Computed values

Compound	Space group	System	Functional	Remark	Result	lab value
Cu2K2PaTe4	C2/m	-	r2SCAN+rVV10 shifted to the HSE06 gap	-	long-wavelength index of refraction 2.72; high-frequency relative permittivity 7.42; refractive index n (λ = 589 nm) 3.15; long-wavelength Δn 0.277; birefringence at 589 nm 0.641; energy at which direct absorption first reaches 1 per micrometre 1.76 eV	-
keutschite (AgAsCu2S4)	-	Ag monovacancy (VAg), in the growth regime where the defect forms most readily	r2SCAN with HSE06 band edges	-	defect formation energy at the valence band maximum (q = 0) 0.70 eV; defect formation energy at the valence band maximum (q = -1) 0.74 eV	-
HfK2MgSe4	P2/m	-	r2SCAN+rVV10	-	average Bader volume per K atom 20.8 Å³; average Bader volume per Mg atom 6.2 Å³; average Bader volume per Hf atom 13.5 Å³; average Bader volume per Se atom 35.9 Å³	-
trinickel boride	Pnma	-	DFT-PBEsol	-	mean atomic volume 9.1 Å3/atom	volume 9.48 Å³/atom (293 K, diffraction)
ordered Ge1.5Si1.5C2	Imm2	+2.25% shear deformation between [010] and [100]	DFT-HSE06	-	calculated band gap 0.00 eV	-
CuScSnS3	P21/m	-	DFT-r2SCAN	-	shear elastic modulus 26.9 GPa; Young's modulus 68.3 GPa; lateral contraction ratio ν 0.27; ρ_calc 4.46 g cm⁻³; bulk modulus 49.0 GPa; universal anisotropy index (5G_V/G_R + K_V/K_R − 6) 1.5	-
fergusonite yttrium orthoniobate	-	Fe replacing Nb (FeNb)	DFT-HSE06	-	(+/0) charge transition level above the VBM 0.64 eV; (+/0) charge transition level below the CBM 4.60 eV; (0/-) charge transition level above the VBM 1.43 eV; (0/-) charge transition level below the CBM 3.80 eV; (-/2-) charge transition level above the VBM 1.46 eV; (-/2-) charge transition level below the CBM 3.78 eV	-
ordered W0.25Mo0.75S2	P-6m2	-	rVV10	without LO-TO splitting	highest Γ-point phonon frequency 446 cm⁻¹	-